First-principles data

Q: What does r2SCAN give for thortveitite-type indium disilicate (uniaxial strain ε = +1% along [001])?
A: The volume is 12.0 Å3/atom.
Experiment gives unstrained In2Si2O7 (C2/m) a volume of 11.89 Å³/atom (300 K, diffraction).

Task: estimate the r2SCAN result for Ni6Rh5Pt (Immm).
Answer: density of states at the Fermi level 1.04 per eV per atom

Task: estimate the r2SCAN result for Ca1 Ir2 Sc1 Ti1 (No. 119).
Answer: ω_p 3.62 eV, rms band velocity at the Fermi level 4.40 ×10⁵ m/s, product of resistivity and mean free path 17.3 ×10⁻¹⁶ Ω m², smallest intraband plasma frequency 2.92 eV, Drude plasma energy (maximum over directions) 4.72 eV and product of resistivity and electron mean free path along the most favourable axis 10.3 ×10⁻¹⁶ Ω m²

Q: What does RPBE give for the Al3 Fe3 Si2(010) surface (No. 1)?
A: The E_ad of N using RPBE is -0.89 eV.

Q: What does r2SCAN give for Mg1 P3 Pt7 Sr2 (No. 119)?
A: The second-order elastic constant C11 is 215 GPa, the second-order elastic constant C12 is 98.5 GPa, the second-order elastic constant C13 is 123 GPa, the second-order elastic constant C33 is 229 GPa, the second-order elastic constant C44 is 69.7 GPa and the second-order elastic constant C66 is 46.9 GPa.

Q: What does r2SCAN give for Hf2 O8 Ti1 Zr1 (No. 111)?
A: The volume is 10.7 Å3/atom.

Q: What does HSE06 give for C₄H₇Cl₃O (No. 14)?
A: The computed direct gap E_g^dir is 5.35 eV and the computed band-gap energy (incl. SOC) is 5.21 eV.

Q: What does r2SCAN+rVV10 shifted to the HSE06 gap give for C₁₁H₁₅N₅O₂ (No. 2)?
A: The refractive index n at 40° from [010] (λ = 589 nm) is 1.55, the n (λ = 589 nm, E at 3° to c) is 1.80 and the refractive index at 589 nm for light polarized at 26° to a is 1.91.

Task: estimate the r2SCAN result for Al2 La3 Sn4 (No. 12).
Answer: colour parameter L* 73, a* coordinate in CIELAB color space 2, b* coordinate in CIELAB colour space -2 and CIE 1976 a,b chroma 2

Task: estimate the r2SCAN result for Cu1 Ni3 Rh1 (No. 11).
Answer: formation energy from the elements 0.05 eV atom⁻¹

Q: What does r2SCAN give for Mg1 Pd9 Ti2 (No. 123)?
A: The Re(ε) at 633 nm is -6.3 and the imaginary part of the relative permittivity at 633 nm is 45.

Q: What does r2SCAN give for the Hf1 Re1 Ta1(031) surface (No. 74)?
A: The surface energy is 3.16 J/m^2.

Q: What does r2SCAN+rVV10 give for AsTe3 (R-3m)?
A: The width of the hyperbolic region is 0.00 eV and the mean imaginary part of the interband dielectric function from 800 to 2500 nm is 33.

Task: estimate the r2SCAN result for Au2O (Pn-3m) (no spin).
Answer: formation energy from the elements 0.06 eV atom⁻¹

Task: estimate the r2SCAN result for ZrWSi (Pnma).
Answer: second-order elastic constant C44 139 GPa, second-order elastic constant C55 116 GPa and second-order elastic constant C66 159 GPa

Task: estimate the r2SCAN result for Ag3 Ca1 Pd2 (No. 191).
Answer: n(Pd 4d) per atom summed over filled states 9.6, occupied Pd 4d band center relative to the Fermi level -2.18 eV, n(Ag 4d) per atom summed over filled states 9.9 and occupied Ag 4d band center relative to the Fermi level -4.72 eV